{"formula": "Cd4AtCl7", "sg": "P1, triclinic", "xc": "WC", "remark": "doubtful: it includes the strain energy of another functional's geometry", "E_mix (ref. CdAt2 and CdCl2, both I-42d) [meV per atom]": 0.503}
{"formula": "Mn2Sn3O8", "sg": "P63mc, hexagonal", "xc": "a test of r2SCAN's magnetic order (no splitting calculated)", "remark": "not an altermagnet", "average altermagnetic spin splitting (HSE06) [eV]": 0.000}
{"formula": "LaMg11Zn", "sg": "C2/m, monoclinic", "xc": "r2SCAN", "minimum magnesium–zinc bond distance d_min [Å]": 2.87, "closest Mg–Mg contact distance [Å]": 2.89, "minimum lanthanum–magnesium bond distance d_min [Å]": 3.59}
{"formula": "Y2Ir2Ga", "sg": "C2/c", "xc": "r2SCAN", "G-modulus [GPa]": 38.8, "Young's modulus E [GPa]": 105, "Poisson's ratio ν": 0.36, "mass per unit volume [g/cm^3]": 10.4, "inverse volume compressibility [GPa]": 121, "universal anisotropy index A^U": 0.42}
{"formula": "SrEuAl3O7", "sg": "Cmm2, orthorhombic", "xc": "r2SCAN", "electron DOS effective mass [m₀]": 12, "NC (300 K) [cm⁻³]": 1e+21, "energy distance to the next-lowest conduction band with the same spin orientation [eV]": 0.00, "energy of the opposite-spin conduction band minimum above the CBM [eV]": 3.92, "effective hole mass [m₀]": 19, "density of states effective mass of holes [m₀]": 9.6}
{"formula": "Sr2(CN2)F2", "sg": "P-3m1, trigonal", "xc": "r2SCAN", "electron eff. mass (ab plane) [m₀]": 0.54, "electron effective mass me* along the c direction [m₀]": 0.88}
{"formula": "rhombohedral Sb2Te3", "sg": "R-3m, rhombohedral", "case": "+2.4% shear deformation between [11-20] and [1-100]", "xc": "rev-vdW-DF2", "E_strain [meV per atom]": 1.598, "shear stress component [GPa]": 0.655}
{"formula": "NaTe3", "sg": "P-3c1, trigonal", "xc": "r2SCAN", "non-SOC r2SCAN band gap [eV]": 0.66}
{"formula": "β-Bi2O3", "xc": "r2SCAN", "energy offset between the first and second valence bands [eV]": 0.00}
{"formula": "stannite Cu2HgGeS4", "sg": "I-42m", "case": "+1% biaxial strain in the (100) plane", "measured": "unstrained Cu2HgGeS4 (I-42m): volume 19.84 Å³/atom (diffraction)", "xc": "r2SCAN", "atomic volume [Å³/atom]": 20}
{"formula": "Nb8W2Mo", "sg": "C2/m, monoclinic", "xc": "r2SCAN", "calculated electronic band gap Eg with SOC included [eV]": 0.00}
{"formula": "ordered K0.5Li0.5F", "sg": "C2/m, monoclinic", "xc": "PET-MAD-S 1.6 (machine-learned potential)", "remark": "doubtful: the cell and its end members may not have kept one structure", "E_mix (ref. KF and LiF, both Fm-3m) [meV per atom]": 100.2}